First-principles data

- rhombohedral B2MgO6Sn (R-3, #148): PET-OMAD-S (machine-learned potential) (remark: without LO-TO splitting) top zone-centre optical mode 1222 1/cm
- tetragonal HgNp (P4/mmm, #123): DFT (PBE) ΔEf 0.19 eV atom⁻¹
- Bi2GeTe4, two-dimensional structure: PW91 EA 4.29 eV
- tetragonal Ge2Ni2Sr (I4/mmm, #139), wavelength: 532, thickness: 10: DFT (PBEsol) lowest principal plasma energy 4.97 eV, reflectance (532 nm) 41 %, Q_LSP (−ε′/ε″) at 532 nm 0.00, CIELAB lightness 71, a* (CIE 1976 L*a*b*) 2, colour coordinate b* -5
- trigonal Na2Pd2Sn (P-3m1, #164): r2SCAN meta-GGA mass density 6.03 g/cc, cohesive energy 3.08 eV atom⁻¹, DOS at EF 0.298 per eV per atom
- rhombohedral Ga2SeTe (R3m, #160): MACE-MPA-0+D3(BJ) (machine-learned potential) minimum optical phonon frequency ω_min at the Γ point (imaginary modes negative) 51.16 1/cm
- cubic BCo (Pm-3m, #221): RPBE volume per atom 7.8 A^3/atom; vs lab value: BCo (Pnma): volume 7.86 Å³/atom (diffraction)
- graphite (C) (P6_3/mmc, #194), +1% biaxial strain in the (0001) plane: rev-vdW-DF2 bulk modulus K 146 GPa; vs lab value: unstrained C (graphite, P63/mmc): bulk modulus 33 GPa (298 K)
- CuPt-ordered InGaP2 (R3m): r2SCAN+rVV10 volume per atom 22.8 A^3/atom
- monoclinic Ge3Na2P3 (C2/m, #12): r2SCAN+rVV10 volume per atom 22.2 A^3/atom
- PbBrCl (Pnma): r2SCAN+rVV10 (remark: without LO-TO splitting) top zone-centre optical mode 199 1/cm
- monoclinic C3NbTa2(100) surface (C2/m, #12), 13.3 Å film: DFT (PBE) (remark: doubtful: it includes the strain energy of another functional's geometry) surface formation energy 1.54 J/m²